DFT results

Q: What does DFT-r2SCAN give for GdCr2Al20 (Fd-3m)?
A: The bulk modulus B_0 is 92 GPa.

Task: estimate the DFT-r2SCAN result for Al3BN4 (#215) (at a pressure of 4.5 GPa).
Answer: static dielectric constant ε_0 9.3

Task: estimate the DFT-r2SCAN result for NiCu3Ga (Cmcm).
Answer: per-atom electron population of the occupied Ga(4p) states 2.7 and occupied Ga 4p band center relative to the Fermi level -4.06 eV

Task: estimate the PET-OMat-S+D3(BJ) (machine-learned potential) result for LiSbSe2 (#166).
Answer: arithmetic mean of the Voigt and Reuss shear moduli 26.30 GPa, Young's modulus (Voigt–Reuss–Hill average) 66.24 GPa, second-order elastic constant C11 86.33 GPa, second-order elastic constant C12 29.25 GPa, second-order elastic constant C13 29.31 GPa and second-order elastic constant C33 66.89 GPa

Task: estimate the r²SCAN+SOC result for the (10-10) surface of La2Zn3Al6 (P-62m) (20.1 Å film).
Answer: surface energy σ 1.35 J/m²

Q: What does anisotropic Eliashberg theory in r²SCAN give for ordered ScMg0.5Zn1.5 (#164)?
A: The r2SCAN superconducting critical temperature from the anisotropic Eliashberg equations with any spin–orbit coupling (SOC) correction applied is 0.0 K.

Q: What does DFT-PBEsol give for In3N2Sb (P31m) (+1% uniaxial strain along [0001])?
A: The electronic density of states near the Fermi level (within about 0.4 eV) is 0.231 states/eV per atom, the strain energy E_s is 0.697 meV per atom and the uniaxial stress σ (positive in tension) is 1.089 GPa.

Task: estimate the r²SCAN+SOC result for electrons in MgSc2O4 (Fd-3m).
Answer: Seebeck coefficient S at T = 900 K and doping concentration 1e+18 cm⁻³ -695 uV/K, Seebeck coefficient S at T = 900 K and doping concentration 1e+19 cm⁻³ -497 uV/K, Seebeck coefficient S at T = 900 K and doping concentration 1e+20 cm⁻³ -302 uV/K and Seebeck coefficient S at T = 900 K and doping concentration 1e+21 cm⁻³ -130 uV/K

Q: What does r²SCAN+rVV10 with HSE06 band edges give for the cubic ZnS(110)/cubic TbNiSb(110) interface (remark: 4f levels left out)?
A: The valence-band offset (ZnS minus TbNiSb) is -1.71 eV and the conduction-band offset (ZnS minus TbNiSb) is 1.24 eV.

Task: estimate the DFT-r2SCAN result for ordered Cd0.5Zn0.5Se (#156).
Answer: refractive index for light polarized perpendicular to the c axis 2.516 and refractive index for light polarized along the c axis 2.560

Task: estimate the DFT-r2SCAN result for Mg5Pd2 (#194).
Answer: bare intraband plasma frequency ħω_p 4.96 eV, smallest principal value of unscreened ħω_p 4.40 eV, plasmonic FOM (−Re ε/Im ε) at 633 nm 1.2, solar-weighted absorptance of an optically thick sample 22 %, luminous transmittance of a 10 nm thick film 31 % and average interband dielectric loss factor ε″ over the 800–2500 nm band 42

Task: estimate the r²SCAN+rVV10 result for C8H4ClNO2 (Pna21).
Answer: hole mass parallel to the c-axis 6.7 m0 and b-axis hole mass m_h,b 30 m0

As measured, CaZnGe2O6 (C2/c) has a volume of 12.01 Å³/atom (298 K, diffraction).
Q: What does DFT-HSE06 give for CaZnGe2O6 (#148)?
A: The cell volume per atom is 12.4 Å³ per atom.

Task: estimate the DFT-r2SCAN result for Sc11Nb3O24 (P1).
Answer: energy above the hull (EAH) 8 meV per atom, cohesion energy 7.08 eV per atom and volumetric mass density 4.45 g/cm3

Task: estimate the r²SCAN+rVV10 with HSE06 band edges result for the tetragonal AlInP2(100) [zincblende (110)]/cubic RuSi(110) interface.
Answer: valence-band offset (AlInP2 minus RuSi) -0.89 eV and conduction-band offset (AlInP2 minus RuSi) 0.61 eV

Q: What does DFT-r2SCAN give for CaMnHf2Se6 (#5)?
A: The formation energy from the elements is -1.55 eV per atom.

Task: estimate the HSE06+D3(BJ) result for C5H12Cl2N4OZn (P-1) (at 6 GPa) (remark: doubtful).
Answer: hole effective mass (harmonic mean over directions) 4.564 m0

Q: What does DFT-PBEsol give for CrTl (#227)?
A: The magnetization M is 0.00 μB per atom.

Q: What does r²SCAN+U give for GdFeTeO6 (#163)?
A: The electric field gradient V_zz at Gd is -6.28 ×10²¹ V/m², the EFG asymmetry parameter η at the Gd site is 0.00, the absolute value of the nuclear quadrupole coupling constant of gadolinium is 193 MHz, the highest Gd NQR frequency is 96.4 MHz, the electric field gradient V_zz at Fe is 2.53 ×10²¹ V/m² and the EFG asymmetry parameter η at the Fe site is 0.01.

Q: What does DFT-r2SCAN give for ordered Ba0.5Sr0.5RuO4 (#148)?
A: The max. atomic-sphere spin moment m_s is 0.80 μB.

Task: estimate the r²SCAN+rVV10 result for BaSrRu2Si2 (P4mm).
Answer: average interband dielectric loss factor ε″ over the 800–2500 nm band 21

Q: What does PBEsol+SOC give for VAu (R-3m) (remark: doubtful)?
A: The electronic density of states near the Fermi level (within about 0.2 eV) is 1.216 states/eV per atom.

Task: estimate the DFT-r2SCAN result for Tb2GeB2O8 (#60) (at a temperature of 300 K).
Answer: median mean free path Λ of thermal energy carriers 56 nm, median phonon group velocity (heat-carrying modes) 2.7 km/s and median relaxation time τ of the heat carriers 17 ps

Q: What does DFT-r2SCAN give for LaLu2N3 (#164)?
A: The formation energy from the elements is -1.80 eV per atom.